DFT results

According to PBEsol, Tl2Bi2Te3Se (Cm) has a Hill shear modulus of 20.77 GPa, an E_Hill of 52.29 GPa, a maximum zone-centre vibrational frequency of the computational cell of 121.2 1/cm, a TlBiSe2–TlBiTe2 mixing energy (R-3m endmembers as reference) of 4.766 meV per atom, an isotropic Poisson ratio (VRH) of 0.259 and a longitudinal sound velocity vl (polycrystalline) of 2.783 km/s.
At the PBE level, cubic SrF2 (Fm-3m) (external pressure of 6 GPa) shows a lowest optical phonon frequency at Γ (imaginary shown as negative) of 248.0 1/cm.
At the r2SCAN level, GdZnBr5 (I-4) shows a magnetic moment of 0.00 Bohr magnetons per atom.
At the r2SCAN+rVV10 level, Ba3Pb5S8 (P1) shows a density of 6.04 g/cm³, an E_hull (compound itself excluded from the hull) of 9 meV per atom and an atomization energy per atom of 4.25 eV per atom.
At the PBEsol level, Os2Au3Al3 (P4/mmm) shows an electron-phonon resistivity at 300 K of 13.9 uOhm cm.
At the r2SCAN+D4, at 0 K, by one route level, LiBiTe2 (Fdd2) shows a Ps of 36.8 μC/cm2.
At the PBE level, CuAl (Pm-3m) shows an atomic volume of 13.5 Å³/atom. In the lab, CuAl (C2/m) shows a volume of 14.03 Å³/atom (diffraction).
According to PBE, NaH (Fm-3m) (external pressure of 3 GPa) has an isotropic Poisson ratio (VRH) of 0.211, a longitudinal sound velocity vl (polycrystalline) of 6.517 km/s, a transverse sound velocity vt of the polycrystalline aggregate of 3.942 km/s and a Debye temperature (elastic) of 555.9 K.
According to r2SCAN, Sc2NH3 (P-3m1) has a density of 3.66 g/cm³, an E_hull (compound itself excluded from the hull) of 37 meV per atom, an atomization energy per atom of 4.40 eV per atom and a DOS at the Fermi level of 0.06 per eV per atom.
At the r2SCAN level, TlPdF6 (P42/m) shows a density of 7.41 g/cm³ and an atomization energy per atom of 3.10 eV per atom.
According to r2SCAN+rVV10, SrMg5P4 (P-3m1) has an enthalpy of formation of -0.96 eV per atom.
At the LDA level, MgZnTe2 (P3m1) shows a harmonic average of the effective mass of holes over crystal directions of 0.287 mₑ.
According to r2SCAN, HfNiAu (I4mm) has a density of 14.88 g/cm³, an atomization energy per atom of 5.36 eV per atom and a DOS at the Fermi level of 0.34 per eV per atom.
At the PBEsol level, HgZnSe2 (P3m1) shows a Hill shear modulus of 18.73 GPa, an E_Hill of 50.52 GPa, a C11 of 77.03 GPa, a C12 of 44.00 GPa, a C13 of 38.94 GPa and a C33 of 106.4 GPa.
At the Boltzmann equation in r2SCAN+rVV10 level, AcBr3 (P63/m) (temperature: 300) shows a mean phonon thermal conductivity κph at 300 K calculated using r2SCAN with van der Waals corrections of 1.64 W/mK.
At the r2SCAN level, YGaN2 (P-4m2) shows an enthalpy of formation of -0.95 eV per atom.